At the HSE level, Sr₃SnS₄ (space group I4/mmm) shows a calculated energy gap of 1.41 eV.

At the HSE level, bismuth orthotantalate (space group Cm) shows a calculated energy gap of 4.19 eV. Experiment gives BiTaO4 (P-1) a band gap of 2.77 eV (powder, UV-visible diffuse reflectance).

According to optB88-vdW, Pb₂Se₃ (space group C2/c) has a calculated energy gap of 0.42 eV.

At the r2SCAN+D3(BJ) level, YMgNS (space group R3̄m) shows a calculated energy gap of 2.26 eV.